Computed values

Pr2O2S in P-3m1, (11-20) plane strained biaxially by +1.5%; PBEsol+U+SOC; theoretical E_gap: 2.29 eV
Ga3AlN4 in P-43m, +0.8% strain applied along the [001] axis; GLLB-SC; theoretical E_gap: 3.75 eV; vs lab value: Ga3AlN4 (alloy, P63mc): band gap = 3.95 eV (film, 106 nm, 300 K, spectroscopic ellipsometry)
Ta13W3 in Amm2; r²SCAN; theoretical E_gap: 0.00 eV
CeIrSb in Pnma; HSE06; theoretical E_gap: 0.00 eV
Sr2ZnHfSe5 in Cmc21; HSE06; theoretical E_gap: 1.36 eV
Y0.5La0.5NbO4 in C2/c, randomly mixed alloy; HSE06; theoretical E_gap: 5.28 eV
V2Cu in Fmmm, +2.4% biaxial strain in (001), no Poisson relaxation; r²SCAN; theoretical E_gap: 0.00 eV
gamma-CuI in F-43m; optB88-vdW; theoretical E_gap: 1.09 eV; vs lab value: band gap = 2.95 eV